Simulation summary

| Formula | Symmetry | System | Method | Remark | Result | lab value |
|---|---|---|---|---|---|---|
| ZrGeO4 | I41/a | - | vdW-DF3-opt2 | - | single-crystal elastic constant C33 312 GPa; single-crystal elastic constant C44 75.3 GPa; single-crystal elastic constant C66 96.1 GPa | - |
| Zr3PrF15 | R3m | - | r2SCAN meta-GGA | - | hole Fröhlich coupling constant 18.8; average ħω_LO 52 meV | - |
| BiPdSnO6 | P-31c | - | r2SCAN meta-GGA | - | second-order elastic constant C11 272 GPa; second-order elastic constant C12 122 GPa; second-order elastic constant C13 110 GPa; second-order elastic constant C33 162 GPa; second-order elastic constant C44 87.6 GPa; second-order elastic constant C15 8.0 GPa | - |
| PtFeSbO6 | P-31c | - | r²SCAN+U | - | K/G 2.04; P-wave velocity VP 6.35 km/s; vt 3.46 km/s; vm 3.86 km/s; TD 516 K; κL,min 1.5 W/(m·K) | - |
| TaGaSr4O8 | Cmmm | - | r2SCAN meta-GGA | - | root-mean-square displacement of tantalum atoms along a at 298 K 0.052 Å; √⟨u_b²⟩ of Ta at 298 K 0.062 Å; root mean square atomic displacement (Ta, ∥ c, 298 K) 0.052 Å; root-mean-square displacement of oxygen atoms along a at 298 K 0.095 Å; √⟨u_b²⟩ of O at 298 K 0.086 Å; root mean square atomic displacement (O, ∥ c, 298 K) 0.095 Å | - |
| K2US4 | I4/mmm | - | r2SCAN meta-GGA | - | calculated density 3.50 g/cc; energy above the lowest-energy combination of other phases 49 meV atom⁻¹; cohesive energy 4.19 eV/atom | - |
| PuInCl5 | C2/c | - | r²SCAN+rVV10 | - | electron DOS mass mde 8.5 m0; conduction band effective density of states Nc at room temperature 6.2e+20 cm⁻³; energy of the next same-spin conduction band above the lowest conduction band 0.00 eV; opposite-spin CB edge relative to the overall CB minimum 1.18 eV; effective mass (holes) 4.6 m0; mdh* 3.9 m0 | - |
| GaOF | Pnma | - | r2SCAN meta-GGA | - | volume 11.3 Å³ per atom | - |
| Sn4InNi2Y4 | P-1 | neutral Sn vacancy (V_Sn) (3-fold site), supercell size: 33 atoms | r2SCAN meta-GGA | - | mean outward displacement of first-shell atoms from the defect site -0.471 Å; maximum change in position of a host atom 0.928 Å | - |
| HfGeO4 | I4_1/a | Sb-for-Ge substitution (Sb_Ge) | HSE06 hybrid DFT | further charges may be stable | charge-state transition level (+/-) referenced to the VBM 4.20 eV; charge-state transition level (+/-) under the CBM 2.05 eV | - |
| AlIn2P3 | I-4m2 | temp. 600 K | r2SCAN meta-GGA | - | median heat-carrier MFP 220 nm; median group velocity of heat-carrying phonons 2.8 km/s; median lifetime of the phonons responsible for heat conduction 75 ps | - |
| Ruddlesden-Popper SnBa2O4 | I4/mmm | - | r2SCAN meta-GGA | without LO-TO splitting | ω_max(Γ) 604 cm-1 | - |
| WLa2O6 | Pmn2_1 | W interstitial (W_i) | HSE06 hybrid DFT | - | charge-state transition level (6+/5+) referenced to the VBM 1.97 eV; charge-state transition level (6+/5+) under the CBM 2.37 eV; charge-state transition level (3+/2+) referenced to the VBM 3.06 eV; charge-state transition level (3+/2+) under the CBM 1.28 eV; charge-state transition level (2+/+) referenced to the VBM 3.67 eV; charge-state transition level (2+/+) under the CBM 0.67 eV | - |
| InVTa | Imma | - | r2SCAN meta-GGA | - | calculated density 11.07 g/cc; mean nearest-neighbour distance 2.736 Å; lattice constant a 5.057 Å; unit-cell parameter b 5.413 Å; unit-cell parameter c 7.600 Å; average distance from the In site to its 6 nearest neighbors 2.671 Å | - |
| C32H22As2N4O2 | P-1 | - | r²SCAN+rVV10 | - | As 4p orbital occupancy per atom 1.9; As 4p-band center vs. VBM (occupied states) -4.58 eV; O 2p orbital occupancy per atom 4.9; O 2p-band center vs. VBM (occupied states) -2.28 eV; N 2p orbital occupancy per atom 3.6; N 2p-band center vs. VBM (occupied states) -3.16 eV | - |
| ZnBaO2 | P3_121 | N-for-O substitution (N_O) | r²SCAN with HSE06 band edges | - | number of unpaired electrons in the +3 charge state 2; number of unpaired electrons in the +1 charge state 2; number of unpaired electrons in the 0 charge state 1; number of unpaired electrons in the -1 charge state 0.00 | - |
| NiZrHf | Fddd | - | r2SCAN meta-GGA | - | density of states at the Fermi level 1.00 per eV per atom | - |
| PtSc3C4 | Immm | - | r2SCAN meta-GGA | - | density of states at the Fermi level with spin-orbit coupling 0.17 per eV per atom; cohesive energy with SOC 6.54 eV/atom | - |
| RhTe5 | Cmmm | - | r²SCAN+rVV10 | elastically unstable | second-order elastic constant C11 89.9 GPa; second-order elastic constant C12 19.0 GPa; second-order elastic constant C13 13.4 GPa; second-order elastic constant C22 28.8 GPa; second-order elastic constant C23 16.4 GPa; second-order elastic constant C33 162 GPa | - |
| TlCm3O6 | Cmc2_1 | - | r2SCAN meta-GGA | - | Cm 5f electron count per atom (filled states) 7.1; center of gravity of occupied Cm 5f states relative to the valence band edge Ev -1.16 eV; O 2p orbital occupancy per atom 4.8; O 2p-band center vs. VBM (occupied states) -2.87 eV | - |
| Hf2Ni2AlSb | I-42d | - | r2SCAN meta-GGA | - | shear modulus G 87.5 GPa; Young's modulus E 217 GPa; Poisson's ratio (μ) 0.24; calculated density 9.66 g/cc; bulk modulus of elasticity 139 GPa; universal anisotropy factor AU 0.02 | - |
| C10H7BF2 | P2_1/c | - | r²SCAN+rVV10 | - | E_above_hull 125 meV atom⁻¹; cohesive energy 5.47 eV/atom; calculated density 1.51 g/cc | - |
| Al3CoMg3Si2 | P-62m | - | r2SCAN meta-GGA | - | color coordinate L* 83; color coordinate a* 0.00; yellowness (b*) -2; CIELAB chroma C* 2 | - |
| columbite-type V2ZnO6 | - | - | r²SCAN+rVV10 | - | E_f -2.38 eV/atom | - |
| β-PbF2 | - | - | revPBE+D3 | of the electrons alone, at long wavelengths | real part of the refractive index 1.80; birefringence Δn 0.000 | refractive index = 1.7722 (at 550 nm, 293 K) |
| CrTaTi | Imma | - | r2SCAN meta-GGA | - | electric field gradient Vzz at Ti 2.16 ×10²¹ V/m²; asymmetry parameter of the electric field gradient at Ti 0.59; absolute value of the nuclear quadrupole coupling constant of titanium 12.9 MHz; Ti NQR frequency ν_NQR (highest line) 2.66 MHz; electric field gradient Vzz at Ta -12.7 ×10²¹ V/m²; asymmetry parameter of the electric field gradient at Ta 0.48 | - |
| SnPd9Cr2 | P4/mmm | - | r2SCAN meta-GGA | - | density of states at the Fermi level with spin-orbit coupling 0.89 per eV per atom | - |
| PbBa3F8 | I4/mmm | - | r2SCAN meta-GGA | - | F 2p orbital occupancy per atom 5.8; F 2p-band center vs. VBM (occupied states) -1.91 eV | - |
| Ni7Co | Fm-3m | - | DFT (PBEsol) | - | electron-phonon coupling strength in the minority spin channel 0.37; electron–phonon transport coupling constant λtr for minority-spin carriers 0.41 | - |
| Al2IrSr2 | R-3m | - | r2SCAN meta-GGA | - | worst-axis ρ0λ 40.3 ×10⁻¹⁶ Ω m²; transport spin polarization -6 % | - |
| Fr2AgAlF6 | R-3m | - | HSEsol | - | volume 17.5 Å³ per atom | - |
| Al8V4Sc | I4/mmm | - | r2SCAN meta-GGA | - | PDOS(EF) of scandium 3d orbitals per eV per atom of Sc 0.31; PDOS(EF) of vanadium 3d orbitals per eV per atom of V 0.38; PDOS(EF) of aluminum 3p orbitals per eV per atom of Al 0.12 | - |